We ran r²SCAN on hexagonal Sc-Mn-Al compound Sc6MnAl2 (P-62m, No. 189) and found that its energy above the ground-state hull is 57 meV atom⁻¹, its cohesive energy of the solid is 4.07 eV per atom, its electronic density of states at the Fermi level N(EF) is 0.94 per eV per atom, its Sommerfeld parameter γ from the bare DOS at EF is 19.89 mJ/(mol K²) and its mass density is 3.22 g cm⁻³. When tetragonal Zr-Zn-Bi compound Zr5Zn2Bi (I4/mcm, No. 140) is calculated with r²SCAN, the energy above the ground-state hull is 53 meV atom⁻¹, the cohesive energy of the solid is 4.51 eV per atom, the electronic density of states at the Fermi level N(EF) is 0.63 per eV per atom, the Sommerfeld parameter γ from the bare DOS at EF is 11.84 mJ/(mol K²), the mass density is 7.69 g cm⁻³ and the ΔHf (incl. SOC) is -0.288 eV per atom. We ran r²SCAN on cubic aluminum chromium sulfide AlCr4S8 (F-43m, No. 216) and found that its energy above the ground-state hull is 21 meV atom⁻¹, its cohesive energy of the solid is 4.20 eV per atom, its electronic density of states at the Fermi level N(EF) is 0.70 per eV per atom, its Sommerfeld parameter γ from the bare DOS at EF is 21.3 mJ/(mol K²) and its mass density is 3.39 g cm⁻³. Experiment gives CeRu4Sb12 (Im-3) a Sommerfeld coefficient of 80.1 mJ/(mol K²) (roughly). When filled skutterudite CeRu4Sb12 is calculated with r²SCAN, the energy above the ground-state hull is 0.0 meV atom⁻¹, the cohesive energy of the solid is 3.91 eV per atom, the electronic density of states at the Fermi level N(EF) is 0.31 per eV per atom, the Sommerfeld parameter γ from the bare DOS at EF is 12.4 mJ/(mol K²), the mass density is 8.21 g cm⁻³ and the ΔHf (incl. SOC) is -0.391 eV per atom. We ran r2SCAN+rVV10 on monoclinic lanthanum gallium phosphide La3GaP (C2/m, No. 12) and found that its energy above the ground-state hull is 87 meV atom⁻¹, its cohesive energy of the solid is 4.80 eV per atom, its electronic density of states at the Fermi level N(EF) is 0.72 per eV per atom, its Sommerfeld parameter γ from the bare DOS at EF is 8.45 mJ/(mol K²) and its mass density is 5.57 g cm⁻³. We ran r²SCAN on Ba4Bi3MnO12 (Im-3m) and found that its energy above the ground-state hull is 70 meV atom⁻¹, its cohesive energy of the solid is 4.70 eV per atom, its electronic density of states at the Fermi level N(EF) is 0.05 per eV per atom, its Sommerfeld parameter γ from the bare DOS at EF is 2.2 mJ/(mol K²), its mass density is 7.71 g cm⁻³ and its ΔHf (incl. SOC) is -2.009 eV per atom. When hexagonal zirconium ruthenium antimonide Zr6RuSb2 (P-62m, No. 189) is calculated with r²SCAN, the energy above the ground-state hull is 7 meV atom⁻¹, the cohesive energy of the solid is 5.72 eV per atom, the electronic density of states at the Fermi level N(EF) is 0.96 per eV per atom, the Sommerfeld parameter γ from the bare DOS at EF is 20.34 mJ/(mol K²), the mass density is 7.56 g cm⁻³ and the ΔHf (incl. SOC) is -0.658 eV per atom. We ran r2SCAN+U on trigonal nickel rhodium oxide NiRh2O6 (P-31m, No. 162) and found that its energy above the ground-state hull is 115 meV atom⁻¹, its electronic density of states at the Fermi level N(EF) is 0.43 per eV per atom, its Sommerfeld parameter γ from the bare DOS at EF is 9.18 mJ/(mol K²) and its mass density is 6.43 g cm⁻³. When hexagonal niobium technetium silicide NbTcSi (P-62m, No. 189) is calculated with r²SCAN, the energy above the ground-state hull is 0.0 meV atom⁻¹, the cohesive energy of the solid is 6.47 eV per atom, the electronic density of states at the Fermi level N(EF) is 0.79 per eV per atom, the Sommerfeld parameter γ from the bare DOS at EF is 5.58 mJ/(mol K²) and the mass density is 8.22 g cm⁻³. We ran r²SCAN on tetragonal strontium lanthanum rhodium oxide SrLaRhO4 (I4mm, No. 107) and found that its energy above the ground-state hull is 30 meV atom⁻¹, its cohesive energy of the solid is 5.76 eV per atom, its electronic density of states at the Fermi level N(EF) is 0.04 per eV per atom, its Sommerfeld parameter γ from the bare DOS at EF is 0.70 mJ/(mol K²) and its mass density is 6.72 g cm⁻³. When orthorhombic La-Au-In compound La5AuIn2 (Pbam, No. 55) is calculated with r²SCAN, the energy above the ground-state hull is 34 meV atom⁻¹, the cohesive energy of the solid is 4.05 eV per atom, the electronic density of states at the Fermi level N(EF) is 1.09 per eV per atom, the Sommerfeld parameter γ from the bare DOS at EF is 20.64 mJ/(mol K²), the mass density is 7.25 g cm⁻³ and the ΔHf (incl. SOC) is -0.574 eV per atom. We ran r²SCAN on monoclinic silver gallium sulfide Ag2GaS3 (Cc, No. 9) and found that its energy above the ground-state hull is 76 meV atom⁻¹, its cohesive energy of the solid is 3.29 eV per atom, its electronic density of states at the Fermi level N(EF) is 0.62 per eV per atom, its Sommerfeld parameter γ from the bare DOS at EF is 8.76 mJ/(mol K²) and its mass density is 4.81 g cm⁻³. We ran r²SCAN on RbIn4 (I4/mmm) and found that its energy above the ground-state hull is 0.0 meV atom⁻¹, its cohesive energy of the solid is 2.31 eV per atom, its electronic density of states at the Fermi level N(EF) is 0.28 per eV per atom, its Sommerfeld parameter γ from the bare DOS at EF is 3.25 mJ/(mol K²) and its mass density is 5.84 g cm⁻³. When tetragonal rubidium potassium gold oxide Rb2K4Au2O (I4/mmm, No. 139) is calculated with r²SCAN, the energy above the ground-state hull is 53 meV atom⁻¹, the cohesive energy of the solid is 2.11 eV per atom, the electronic density of states at the Fermi level N(EF) is 0.45 per eV per atom, the Sommerfeld parameter γ from the bare DOS at EF is 9.54 mJ/(mol K²), the mass density is 3.73 g cm⁻³ and the ΔHf (incl. SOC) is -0.474 eV per atom. When cubic Mg-Ag compound MgAg7 (Fm-3m, No. 225) is calculated with r²SCAN, the energy above the ground-state hull is 14 meV atom⁻¹, the cohesive energy of the solid is 2.78 eV per atom, the electronic density of states at the Fermi level N(EF) is 0.30 per eV per atom, the Sommerfeld parameter γ from the bare DOS at EF is 5.68 mJ/(mol K²) and the mass density is 9.31 g cm⁻³. We ran r2SCAN+rVV10 on orthorhombic lanthanum cobalt antimonide La5CoSb2 (Pbam, No. 55) and found that its energy above the ground-state hull is 0.0 meV atom⁻¹, its cohesive energy of the solid is 4.80 eV per atom, its electronic density of states at the Fermi level N(EF) is 0.73 per eV per atom, its Sommerfeld parameter γ from the bare DOS at EF is 13.68 mJ/(mol K²), its mass density is 6.78 g cm⁻³ and its ΔHf (incl. SOC) is -0.839 eV per atom. We ran r²SCAN on cubic zirconium rhodium silicide Zr4Rh7Si6 (Im-3m, No. 229) and found that its energy above the ground-state hull is 7 meV atom⁻¹, its cohesive energy of the solid is 6.30 eV per atom, its electronic density of states at the Fermi level N(EF) is 0.32 per eV per atom, its Sommerfeld parameter γ from the bare DOS at EF is 12.8 mJ/(mol K²) and its mass density is 8.03 g cm⁻³. When monoclinic HfZrTiNi2Pd2As4 (Pm, No. 6) is calculated with r²SCAN, the energy above the ground-state hull is 16 meV atom⁻¹, the cohesive energy of the solid is 4.98 eV per atom, the electronic density of states at the Fermi level N(EF) is 0.18 per eV per atom, the Sommerfeld parameter γ from the bare DOS at EF is 4.6 mJ/(mol K²), the mass density is 8.60 g cm⁻³ and the ΔHf (incl. SOC) is -0.825 eV per atom. When Zr4GeTe4 (C2/m) is calculated with r2SCAN+rVV10, the energy above the ground-state hull is 18 meV atom⁻¹, the cohesive energy of the solid is 5.26 eV per atom, the electronic density of states at the Fermi level N(EF) is 0.41 per eV per atom, the Sommerfeld parameter γ from the bare DOS at EF is 8.64 mJ/(mol K²), the mass density is 6.73 g cm⁻³ and the ΔHf (incl. SOC) is -1.032 eV per atom. When hexagonal Hf-Ir-Au-Al compound Hf3Ir2AuAl3 (P-62m, No. 189) is calculated with r²SCAN, the energy above the ground-state hull is 38 meV atom⁻¹, the cohesive energy of the solid is 6.16 eV per atom, the electronic density of states at the Fermi level N(EF) is 0.17 per eV per atom, the Sommerfeld parameter γ from the bare DOS at EF is 3.69 mJ/(mol K²), the mass density is 12.74 g cm⁻³ and the ΔHf (incl. SOC) is -0.897 eV per atom. When orthorhombic nickel plutonium oxide Ni2PuO6 (Pnnm, No. 58) is calculated with r2SCAN+U, the energy above the ground-state hull is 216 meV atom⁻¹, the electronic density of states at the Fermi level N(EF) is 0.30 per eV per atom, the Sommerfeld parameter γ from the bare DOS at EF is 6.30 mJ/(mol K²), the mass density is 7.47 g cm⁻³ and the D(EF) with spin-orbit interaction is 0.32 per eV per atom. When tetragonal La-Ag-Zn-In compound La2AgZn4In3 (P-4m2, No. 115) is calculated with r²SCAN, the energy above the ground-state hull is 33 meV atom⁻¹, the cohesive energy of the solid is 2.81 eV per atom, the electronic density of states at the Fermi level N(EF) is 0.38 per eV per atom, the Sommerfeld parameter γ from the bare DOS at EF is 8.9 mJ/(mol K²) and the mass density is 7.36 g cm⁻³. When rhombohedral Sr-Rh-Zn compound Sr3Rh7Zn2 (R-3m, No. 166) is calculated with r²SCAN, the energy above the ground-state hull is 0.0 meV atom⁻¹, the cohesive energy of the solid is 4.22 eV per atom, the electronic density of states at the Fermi level N(EF) is 0.75 per eV per atom, the Sommerfeld parameter γ from the bare DOS at EF is 21.4 mJ/(mol K²) and the mass density is 8.53 g cm⁻³. When rhombohedral americium molybdenum oxide Am6MoO12 (R-3, No. 148) is calculated with r²SCAN, the energy above the ground-state hull is 0.0 meV atom⁻¹, the cohesive energy of the solid is 5.89 eV per atom, the electronic density of states at the Fermi level N(EF) is 0.08 per eV per atom, the Sommerfeld parameter γ from the bare DOS at EF is 3.4 mJ/(mol K²), the mass density is 10.47 g cm⁻³ and the ΔHf (incl. SOC) is -3.128 eV per atom. We ran r²SCAN on Rh2Pt6Zn (P42/mnm) and found that its energy above the ground-state hull is 28 meV atom⁻¹, its cohesive energy of the solid is 5.32 eV per atom, its electronic density of states at the Fermi level N(EF) is 1.02 per eV per atom, its Sommerfeld parameter γ from the bare DOS at EF is 21.60 mJ/(mol K²), its mass density is 18.07 g cm⁻³ and its ΔHf (incl. SOC) is -0.151 eV per atom. We ran r²SCAN on orthorhombic yttrium zinc germanide Y2Zn3Ge4 (Cmce, No. 64) and found that its energy above the ground-state hull is 102 meV atom⁻¹, its cohesive energy of the solid is 3.56 eV per atom, its electronic density of states at the Fermi level N(EF) is 0.31 per eV per atom, its Sommerfeld parameter γ from the bare DOS at EF is 6.66 mJ/(mol K²) and its mass density is 6.55 g cm⁻³. We ran r²SCAN on trigonal Sc-Ru-Sn compound Sc2Ru3Sn (P-3m1, No. 164) and found that its energy above the ground-state hull is 0.0 meV atom⁻¹, its cohesive energy of the solid is 5.59 eV per atom, its electronic density of states at the Fermi level N(EF) is 0.67 per eV per atom, its Sommerfeld parameter γ from the bare DOS at EF is 9.42 mJ/(mol K²), its mass density is 8.73 g cm⁻³ and its ΔHf (incl. SOC) is -0.552 eV per atom. When cubic copper nickel telluride CuNi5Te8 (F-43m, No. 216) is calculated with r²SCAN, the energy above the ground-state hull is 6 meV atom⁻¹, the cohesive energy of the solid is 3.44 eV per atom, the electronic density of states at the Fermi level N(EF) is 0.59 per eV per atom, the Sommerfeld parameter γ from the bare DOS at EF is 19.6 mJ/(mol K²), the mass density is 7.40 g cm⁻³ and the ΔHf (incl. SOC) is -0.197 eV per atom. When Mg2Cu2SbAs (Pm) is calculated with r²SCAN, the energy above the ground-state hull is 65 meV atom⁻¹, the cohesive energy of the solid is 3.12 eV per atom, the electronic density of states at the Fermi level N(EF) is 0.07 per eV per atom, the Sommerfeld parameter γ from the bare DOS at EF is 0.96 mJ/(mol K²), the mass density is 5.62 g cm⁻³ and the ΔHf (incl. SOC) is -0.349 eV per atom. When orthorhombic Y-Ru-Pt-Al compound Y2RuPtAl4 (Amm2, No. 38) is calculated with r²SCAN, the energy above the ground-state hull is 62 meV atom⁻¹, the cohesive energy of the solid is 5.17 eV per atom, the electronic density of states at the Fermi level N(EF) is 0.54 per eV per atom, the Sommerfeld parameter γ from the bare DOS at EF is 10.24 mJ/(mol K²), the mass density is 6.33 g cm⁻³ and the ΔHf (incl. SOC) is -0.846 eV per atom. When tetragonal Sc-Hf-Fe compound ScHf4Fe5 (P4/mmm, No. 123) is calculated with r²SCAN, the energy above the ground-state hull is 112 meV atom⁻¹, the cohesive energy of the solid is 5.36 eV per atom, the electronic density of states at the Fermi level N(EF) is 0.22 per eV per atom, the Sommerfeld parameter γ from the bare DOS at EF is 5.3 mJ/(mol K²), the mass density is 11.37 g cm⁻³ and the ΔHf (incl. SOC) is -0.092 eV per atom. We ran r²SCAN on Sc7SnS5 (Cmcm) and found that its energy above the ground-state hull is 14 meV atom⁻¹, its cohesive energy of the solid is 5.33 eV per atom, its electronic density of states at the Fermi level N(EF) is 0.74 per eV per atom, its Sommerfeld parameter γ from the bare DOS at EF is 22.6 mJ/(mol K²), its mass density is 3.96 g cm⁻³ and its ΔHf (incl. SOC) is -1.775 eV per atom.